Crystal, Space group, System, observed, Theory, Remark, Result
HfS3/In2Se3-oct bilayer, -, -, -, r2SCAN+rVV10 with HSE06 band edges, this method failed a lab check: barrier for holes, hole barrier from the lower sheet into the upper -0.300 eV
NbWO5, #15, -, -, r2SCAN, -, mean distance from Nb to its 5 nearest neighbours 1.985 Å
Mg2SiO4, P-3m1, -, "Mg2SiO4 (Pnma): mean speed of sound 5.553 km/s (measured elastic constants); Mg2SiO4 (forsterite, Pnma): transverse speed of sound 5 km/s; Mg2SiO4 (olivine, Pnma): longitudinal speed of sound 8.569 km/s (single crystal, 298 K, Hill average from single-crystal elastic constants, ultrasonic pulse), Debye temperature 768 K (single crystal, calorimetric, low-temperature heat capacity)", r2SCAN, -, bulk over shear modulus 1.69; longitudinal sound speed 8.37 km/s; transverse sound speed 4.82 km/s; mean sound speed 5.35 km/s; Debye temperature 729 K; minimum lattice thermal conductivity 2.1 W/(m K)
BiCrO3, #2, -, "BiCrO3 (C2/c): saturation moment per atom 0.01 μB (in a saturating field, approximate weak net moment of antiferromagnet, below 120 K); BiCrO3 (C2/c): ordered moment 2.55 μB (for Cr, by neutron diffraction)", r2SCAN+U, -, largest atomic moment 2.40 μB; magnetisation 0.00 T; lead of parallel spins over the best other order -30 meV per magnetic atom
Na4BiIn3O8, #166, -, -, r2SCAN, -, volume 13.1 Å³ per atom
Bi12MnO20, #5, -, -, r2SCAN+U, -, shear modulus 30.4 GPa; Young's modulus 77.2 GPa; Poisson ratio 0.27; density 9.00 g/cm³; hydrostatic bulk modulus 55.1 GPa; universal anisotropy index 0.52
Ti8VSb2, #71, -, -, r2SCAN, -, largest spin moment within a sphere 0.64 μB
K2LaPuS4, #10, -, -, HSE06, -, computed band gap 2.22 eV
MoO2Cl2, #12, -, -, HSE06, -, computed band gap 2.99 eV
HgSbO3, P41212, temperature: 300, -, "Boltzmann equation in PET-MAD, on a structure that the potential relaxed and DFT didn't", -, "mean lattice thermal conductivity at 300 K by the Boltzmann equation in a learned potential 1.04 W/(m K); lattice thermal conductivity in its best direction at 300 K by the Boltzmann equation in a learned potential 1.21 W/(m K); lattice thermal conductivity in its worst direction at 300 K by the Boltzmann equation in a learned potential 0.96 W/(m K); ratio of the best direction's lattice thermal conductivity to the worst's at 300 K by the Boltzmann equation in a learned potential 1.26; mean lattice thermal conductivity with one isotope of each element at 300 K by the Boltzmann equation in a learned potential 1.04 W/(m K); mean width of the phonons, as a share of their frequency, at 300 K by the Boltzmann equation in a learned potential 6.08 %"
α-NaAlH4, -, holes in the valence band, -, r2SCAN + SOC, -, highest power factor over relaxation time (300 K) 27 ×10¹⁰ W/(m K² s); highest power factor over relaxation time (600 K) 46 ×10¹⁰ W/(m K² s); highest power factor over relaxation time (900 K) 56 ×10¹⁰ W/(m K² s)
CoAl5, Pmma, -, -, r2SCAN, -, absorption of a small sphere in water (400 to 700 nm) 8.8 μm²/μm³; absorption of a small sphere in water (700 to 1350 nm) 3.5 μm²/μm³
Zr2MoO6, P-1, -, -, HSE06, -, sizes of the largest moments within atomic spheres (Mo) 1.12 μB
Ca2BiGaO6, #14, at T = 300 K, -, r2SCAN, -, lattice thermal conductivity (a) 3.8 W/(m K); lattice thermal conductivity (b) 3.8 W/(m K); lattice thermal conductivity (c) 3.9 W/(m K)
AgSn3Te4, I4/mmm, -, -, r2SCAN+rVV10, -, colour CIELAB (L*) 85; colour CIELAB (a*) 0.00; colour CIELAB (b*) 1; colour CIELAB (C*) 1
Y2CrO6, #15, n-type conduction, -, HSE06 + SOC, -, highest power factor over relaxation time (300 K) 9.3 ×10¹⁰ W/(m K² s); highest power factor over relaxation time (600 K) 17 ×10¹⁰ W/(m K² s); highest power factor over relaxation time (900 K) 19 ×10¹⁰ W/(m K² s)
Sr5Ge3, #140, -, -, r2SCAN, has imaginary modes, most imaginary phonon frequency -8 cm-1
alpha-Zn2V2O7, -, O self-interstitial, -, HSE06, -, transition level above valence band (0/-2) 2.95 eV; transition level below conduction band (0/-2) 1.09 eV
BeNa2SnS4, #82, -, -, B1WC, -, computed band gap 3.42 eV
EuIrAl4Si2, #123, -, -, r2SCAN, -, reflectance (450 nm) 48 %; reflectance (550 nm) 49 %; reflectance (633 nm) 49 %; reflectance (650 nm) 50 %
Y3Ga5(100) slab, #62, "Ga-terminated, with Y beneath", -, r2SCAN, -, outer atoms move out from slab middle (Ga) -0.53 Å
EuGd2S4, I-42d, -, -, HSE06, -, computed band gap 1.63 eV
MgScNiCu, F-43m, -, -, r2SCAN, -, lattice constant a 6.257 Å; density 5.192 g/cm³; mean distance to the nearest neighbour 2.709 Å
rutile TiO2, -, "N interstitial, growth conditions giving the lowest defect formation energy", -, r2SCAN with HSE06 band edges, -, formation energy with Fermi level at valence band top (charge -1) 7.42 eV; formation energy with Fermi level at valence band top (charge -2) 10.93 eV; formation energy with Fermi level at valence band top (charge -3) 12.66 eV
Co15Ni2Pd, P-62m, -, -, "r2SCAN+DMFT at 600 K with a fixed double counting, paramagnetic", -, paramagnet's gap by DMFT 0.0 eV
AgInGeTe4, #82, In vacancy, -, HSE06, further charges may be stable, transition level above valence band (+1/-1) 0.17 eV; transition level below conduction band (+1/-1) 1.17 eV; transition level above valence band (-1/-3) 1.09 eV; transition level below conduction band (-1/-3) 0.26 eV
Ba2SnS4, #40, -, -, r2SCAN+rVV10, -, "band centre from the valence band top (filled shells, S 3p) -1.30 eV"
YZr3Ni5Sb5, #1, -, -, r2SCAN, -, energy of formation -0.78 eV per atom
CuAu-I ordered InGaAs2, P-4m2, "Zn on Ga's site next to a vacancy of Ga, an ordered alloy", -, HSE06, Zn_Ga–v_Ga(-2) is lower with its parts further apart; the host may rearrange around Zn_Ga–v_Ga(-2); Zn_Ga–v_Ga can rearrange into a lower defect; v_Ga can rearrange into a lower defect, binding energy (positive if they attract) (Fermi level at mid-gap) -0.06 eV; binding energy (positive if they attract) (Fermi level at the conduction band's bottom) -0.44 eV
wurtzite HgS, #186, -, HgS (P3121): band gap 2.1 eV (red form), HSE06, -, computed smallest direct gap 0.454 eV
CaTiSi2O7, #5, n-type conduction, -, HSE06 + SOC, "The electrons are so heavy that they may hop rather than move in bands, which the calculation assumes", Seebeck coefficient at 900 K (doping 1e+18 per cm³) -903 μV/K; Seebeck coefficient at 900 K (doping 1e+19 per cm³) -704 μV/K; Seebeck coefficient at 900 K (doping 1e+20 per cm³) -506 μV/K; Seebeck coefficient at 900 K (doping 1e+21 per cm³) -310 μV/K
BaNi2Ge2, C2/m, -, -, r2SCAN, -, reflectance (450 nm) 36 %; reflectance (550 nm) 44 %; reflectance (633 nm) 52 %; reflectance (650 nm) 53 %